orthorhombic ZrNbMo2Si2 (Pmn21, #31)
functional: HISS
computed band gap: 0.00 eV

tetragonal In4Ga3AlP8 (P-4m2, #115)
functional: GGA-PBEsol
remark: doubtful
extinction coefficient at 589 nm: 0.373
refractive index at 193 nm: 1.197

orthorhombic NaMg2TiF8 (Cmmm, #65)
functional: r²SCAN+U
effective density of valence states at 300 K: 9.4e+20 per cm³

tetragonal Pd6SnTe2 (I4mm, #107)
functional: r²SCAN
field gradient Vzz (Sn): -3.33 ×10²¹ V/m²
field gradient's asymmetry (Sn): 0.00

cubic Ba3Mg4Zn4 (I-43m, #217)
functional: r²SCAN
mean Bader charge (Ba): 1.11 e
mean Bader charge (Mg): 1.18 e
mean Bader charge (Zn): -2.01 e

film of P63/mmc AuSn(0001) on R-3m KLaO2(0001)
functional: r²SCAN+rVV10 with HSE06 band edges
remark: this method failed a lab check: a barrier's change between two metals on one substrate
electron barrier: 3.49 eV
hole barrier: 1.64 eV

monoclinic Zn2FeIrO6 (P21/c, #14)
functional: HSE
computed least direct gap: 1.05 eV

orthorhombic TiNiPt2AlGa (Amm2, #38)
functional: GGA-PBEsol
volume: 14.0 Å³/atom

Sr2ZnSi2O7 (P-421m), Si on Zn's site
functional: HSE
remark: further charges may be stable
transition level above valence band (+2/0): 4.72 eV
transition level below conduction band (+2/0): 1.09 eV

P4/nmm LaOF(101) grown on P-3m1 La2O2Se(0001)
functional: r²SCAN+rVV10 with HSE06 band edges
valence offset (film less substrate): -1.66 eV
conduction offset (film less substrate): 1.47 eV

orthorhombic Pd6GaAl5 (Immm, #71)
functional: r²SCAN
absorption of a small sphere in water (400 to 700 nm): 35 μm²/μm³
absorption of a small sphere in water (700 to 1350 nm): 1.0 μm²/μm³

monoclinic La2Ti3O9 (C2/m, #12), electron carriers
functional: HSE06 with spin–orbit coupling
Seebeck coefficient at 600 K (doping 1e+18 per cm³): -617 μV/K
Seebeck coefficient at 600 K (doping 1e+19 per cm³): -419 μV/K
Seebeck coefficient at 600 K (doping 1e+20 per cm³): -227 μV/K
Seebeck coefficient at 600 K (doping 1e+21 per cm³): -69 μV/K

Ga4SnO7 (Pmn21), interstitial Ga
functional: r²SCAN with HSE06 band edges
remark: further charges may be stable
emission width at 300 K (electron capture at charge +3): 0.59 eV

tetragonal AgAlSiSe4 (I-4, #82), antisite aluminum on the silicon sublattice (Al_{Si}), defect formation energy minimized over growth conditions
functional: r²SCAN+rVV10 with HSE06 band edges
remark: further charges may be stable
formation energy with Fermi level in mid gap: -0.28 eV

TlTaS3 (Pnma), Ta vacancy, in the growth that favours it most
functional: r²SCAN with HSE06 band edges
remark: further charges may be stable
formation energy with Fermi level at valence band top (charge +1): 0.77 eV
formation energy with Fermi level at valence band top (charge 0): 1.39 eV
formation energy with Fermi level at valence band top (charge -1): 1.67 eV
formation energy with Fermi level at valence band top (charge -3): 4.01 eV
formation energy with Fermi level at valence band top (charge -4): 5.59 eV
formation energy with Fermi level at valence band top (charge -5): 5.95 eV

orthorhombic BaZrF6 (Cmme, #67), substitutional oxygen impurity at the fluorine site (O_{F}), defect at 8m (0, 0.07, 0.16), formation energy minimized over allowed chemical potentials
functional: r²SCAN with HSE06 band edges
remark: further charges may be stable
formation energy with Fermi level at valence band top (charge +3): -2.75 eV
formation energy with Fermi level at valence band top (charge +2): -1.40 eV
formation energy with Fermi level at valence band top (charge 0): 2.27 eV
formation energy with Fermi level at valence band top (charge -1): 5.84 eV

CaMg2F6 (C2/m), at 300 K
functional: r²SCAN
frequency below which heat is carried in 100 nm grains (50%): 98 cm-1
frequency below which heat is carried in 100 nm grains (90%): 331 cm-1

tetragonal RbKCaCl4 (I4mm, #107)
functional: r²SCAN+rVV10
electrons per atom (filled shells, Rb 4p): 6.0
band centre from the valence band top (filled shells, Rb 4p): -8.63 eV
electrons per atom (filled shells, K 3p): 6.0
band centre from the valence band top (filled shells, K 3p): -11.65 eV
electrons per atom (filled shells, Cl 3p): 5.8
band centre from the valence band top (filled shells, Cl 3p): -0.99 eV

cubic MnRuIrGe (F-43m, #216)
functional: r²SCAN
electrons per atom (filled shells, Mn 3d): 5.6
band centre from the Fermi level (filled shells, Mn 3d): -2.99 eV
electrons per atom (filled shells, Ru 4d): 7.6
band centre from the Fermi level (filled shells, Ru 4d): -2.74 eV
electrons per atom (filled shells, Ir 5d): 8.1
band centre from the Fermi level (filled shells, Ir 5d): -3.57 eV

monoclinic AgTeO3 (P21/m, #11)
functional: MACE-MPA-0 (machine-learned potential)
volume: 14.6 Å³/atom

monoclinic LaAs2 (P21/c, #14), substitutional tellurium impurity at the arsenic site (Te_{As}), on the 4e position, fractional coordinates 0.46, 0.15, 0.67
functional: HSE
transition level above valence band (+1/0): 0.39 eV
transition level below conduction band (+1/0): 0.01 eV

cubic LiSbF4 (P213, #198)
functional: HSE
computed band gap: 6.71 eV

monoclinic ZrO2
functional: r²SCAN
volume: 11.8 Å³/atom
lab value: volume 11.88 Å³/atom (diffraction)

(Fe0.75In0.25)2O3 (R-3c, #167), statistically disordered mixed crystal
functional: r²SCAN+U
mean nearest neighbour distances (Fe–O): 2.05 Å
mean nearest neighbour distances (In–O): 2.16 Å

trigonal Pb2Cd3SnSe6 (P3m1, #156)
functional: MS-PBEl
energy of formation: -0.43 eV/atom

orthorhombic Co7Rh (Imm2, #44)
functional: GGA-PBEsol
density: 9.829 g/cm³
mean distance to the nearest neighbour: 2.439 Å
lattice constant a: 2.513 Å
lattice constant b: 16.07 Å
lattice constant c: 4.313 Å
mean distance from the Rh site to its 12 nearest neighbours: 2.512 Å

monoclinic YPuCl6 (C2, #5)
functional: r²SCAN+rVV10
electron density of states mass: 17 m_e
effective density of conduction states at 300 K: 1.7e+21 per cm³
distance to the next conduction band of its spin: 0.07 eV
distance to the conduction bottom of the other spin: 1.54 eV
hole density of states mass: 26 m_e
effective density of valence states at 300 K: 3.2e+21 per cm³

KLi2PSe4 (I-42m)
functional: r²SCAN+rVV10 shifted to the HSE06 gap
refractive index at long wavelengths: 2.20
electronic permittivity: 4.86
refractive index at 589 nm: 2.31
birefringence at long wavelengths: 0.051
birefringence at 589 nm: 0.058
onset of direct absorption at 1 per μm: 3.32 eV

K2AmTe3O12 (R-3m)
functional: r²SCAN
electrons per atom (filled shells, Te 5s): 0.7
band centre from the valence band top (filled shells, Te 5s): -10.55 eV
electrons per atom (filled shells, Te 5p): 1.2
band centre from the valence band top (filled shells, Te 5p): -6.55 eV
electrons per atom (filled shells, O 2p): 5.0
band centre from the valence band top (filled shells, O 2p): -3.23 eV

BaUSi2O8 (Cmcm), (010) surface, ending in O over Ba, from the bulk band edges
functional: r²SCAN
surface electron affinity: 4.10 eV

rhombohedral Bi3ScO6 (R-3, #148)
functional: GW (G0W0@r²SCAN)
computed band gap: 3.71 eV

tetragonal Sc2In8O11 (I4/m, #87)
functional: r²SCAN
net moment: 0.00 μB/atom